Calculated properties

C24H24MnN6O4 [P-1, triclinic] was studied in r²SCAN+rVV10, where its elastic constant (C24) equals -10.5 GPa, its elastic constant (C25) equals 4.1 GPa, its elastic constant (C26) equals -11.9 GPa, its elastic constant (C34) equals -8.6 GPa, its elastic constant (C35) equals -2.5 GPa and its elastic constant (C36) equals 0.2 GPa.

N on the O site in LiNbO3-type magnesium metastannate was studied in r²SCAN with HSE06 band edges, where its unpaired electrons (charge +3) equals 0.00, its unpaired electrons (charge +2) equals 1, its unpaired electrons (charge +1) equals 0.00, its unpaired electrons (charge 0) equals 1 and its unpaired electrons (charge -1) equals 0.00.

Measurements on YTaO4 (P2/c) find an optical gap of 5.1 eV (at an unstated temperature, from absorption and luminescence, on a powder). M'-yttrium orthotantalate [P2/c, monoclinic] (under biaxial strain of -1.5% in the (010) plane, other dimensions fixed) was studied in DFT (PBEsol), where its theoretical band gap equals 4.02 eV.

Within r²SCAN+rVV10, KNa2Ag3Cl6 [C2/m, monoclinic] is found to have a mean electron effective mass of 0.38 electron masses.

Within HSE06 hybrid DFT, Sr2EuRhO6 [P21/c, monoclinic] is found to have a theoretical band gap of 0.75 eV.

Within r²SCAN shifted to the HSE06 gap, Fr2Bi2O5 [P1, triclinic] is found to have an onset of direct absorption at 1 per μm of 3.32 eV, a theoretical onset above band gap of 0.20 eV, an onset of direct absorption at 10 per μm of 3.34 eV, a direct absorption at 589 nm of 0.00 per μm and an efficiency of an ideal solar cell 0.5 μm thick by direct absorption of 1.9 %.

Ta2NbSi2 [P4/mbm, tetragonal] was studied in r2SCAN meta-GGA, where its lowest optical phonon at the zone centre (negative if imaginary) equals 65.50 cm⁻¹.

Within r2SCAN meta-GGA, K5AmMo4O16 [P2/m, monoclinic] is found to have an electrons per atom (filled shells, K 3p) of 6.0, a band centre from the valence band top (filled shells, K 3p) of -12.89 eV, an electrons per atom (filled shells, Am 6d) of 1.1, a band centre from the valence band top (filled shells, Am 6d) of -4.66 eV, an electrons per atom (filled shells, Am 5f) of 6.2 and a band centre from the valence band top (filled shells, Am 5f) of -0.67 eV.